cobalt hexafluorozirconate (CoZrF₆) in R3̄m by r2SCAN+U -> electron band mass 11.00 mₑ
Zr₂HfSc in P4/mmm by mBEEF -> formation energy 0.06 eV per atom
Rb₂FrSbTe₄ in I4̄2m by LAK -> harmonic mean of the directional hole effective masses 1.233 mₑ
Lu₇CsSe₁₁ in Cmce by DFT (PBE) -> atomic volume 29.2 Å³ per atom; vs experiment: volume = 28.19 Å³/atom (293 K, diffraction)
Zn2SnSiP4 in I-4, (110) surface, ending in P over ZnSi, from the bulk band edges by HSE06 hybrid DFT -> surface electron affinity χ 3.97 eV
InS in Pnnm, Si substituting for S, 1 in 16 by HSE06 hybrid DFT (remark: doubtful: it includes the strain energy of another functional's geometry) -> substitution energy 2.71 eV
SnCrLaSrO₆ in Pc by r2SCAN+U -> Curie point T_c 5.7 K, magnetic transition temperature (MFA) 7.7 K, Weiss temperature θ_W 7.7 K, magnon bandwidth 2.5 meV, spin stiffness D 5.6 meV Å², exchange stiffness constant A_ex 0.05 pJ/m
Co₄NiCuSe₈ in F4̄3m by r2SCAN meta-GGA -> shortest Ni–Se bond length 2.30 Å, shortest Cu–Se bond length 2.34 Å, shortest Co–Se bond length 2.36 Å
GdAu in Cmcm by r2SCAN meta-GGA -> maximum ρλ over the transport axes 20.6 ×10⁻¹⁶ Ω m²
UO₂(C₂O₄)·3H₂O in P2₁/c by r2SCAN+rVV10 -> shortest H–O bond length 0.97 Å, shortest C–O bond length 1.25 Å, shortest U–O bond length 1.77 Å
orthorhombic Ru₂Si(001) on an InSe(0001) (P6₃/mmc) substrate by r2SCAN+rVV10 -> shortest interatomic distance across the interface 2.36 Å, interface dipole -0.26 eV
AlGa₃Sc₅ in P6₃/mcm by r2SCAN meta-GGA -> atomic volume 19.7 Å³ per atom